{"formula": "CoPd₆Pt", "sg": "No. 12", "xc": "r²SCAN", "logarithmic volume derivative of the magnetic moment": 0.40, "hydrostatic bulk modulus [GPa]": 189}
{"formula": "Ga₃La₅", "sg": "No. 130", "xc": "r²SCAN", "logarithmic volume derivative of the magnetic moment": 1.15, "hydrostatic bulk modulus [GPa]": 41.5}
{"formula": "CoGe₂NiY", "sg": "No. 119", "xc": "r²SCAN", "logarithmic volume derivative of the magnetic moment": 1.15, "hydrostatic bulk modulus [GPa]": 125}
{"formula": "Ca2Ni3IrP4", "sg": "P-4m2", "xc": "r²SCAN", "logarithmic volume derivative of the magnetic moment": 1.61}
{"formula": "B₆Fe₂Nd₅", "sg": "No. 166", "xc": "r²SCAN", "remark": "4f moments left out", "logarithmic volume derivative of the magnetic moment": 3.40, "hydrostatic bulk modulus [GPa]": 66.8}
{"formula": "O₆RuSr₂Ta", "sg": "No. 225", "xc": "r²SCAN", "logarithmic volume derivative of the magnetic moment": 0.02, "hydrostatic bulk modulus [GPa]": 191}
{"formula": "MgScTi", "sg": "No. 129", "xc": "r²SCAN", "logarithmic volume derivative of the magnetic moment": 1.97, "hydrostatic bulk modulus [GPa]": 56.5}
{"formula": "FePd₂Se₂", "sg": "No. 72", "xc": "r²SCAN", "logarithmic volume derivative of the magnetic moment": 1.06, "hydrostatic bulk modulus [GPa]": 91.4}
{"formula": "fluorite-type H₂Yb", "xc": "r²SCAN", "logarithmic volume derivative of the magnetic moment": -2.86, "hydrostatic bulk modulus [GPa]": 56.9, "expt.": "H2Yb (Pnma): bulk modulus 40.2 GPa (powder, compression in methanol-ethanol)"}
{"formula": "MnScSi₂", "sg": "No. 55", "xc": "r²SCAN", "logarithmic volume derivative of the magnetic moment": 2.30, "hydrostatic bulk modulus [GPa]": 103}
{"formula": "AlB₄Cr₂V", "sg": "No. 47", "xc": "r²SCAN", "logarithmic volume derivative of the magnetic moment": 5.79, "hydrostatic bulk modulus [GPa]": 206}
{"formula": "Ba₃GaIn₂Sr₃", "sg": "No. 189", "xc": "r²SCAN", "logarithmic volume derivative of the magnetic moment": 0.71, "hydrostatic bulk modulus [GPa]": 19.3}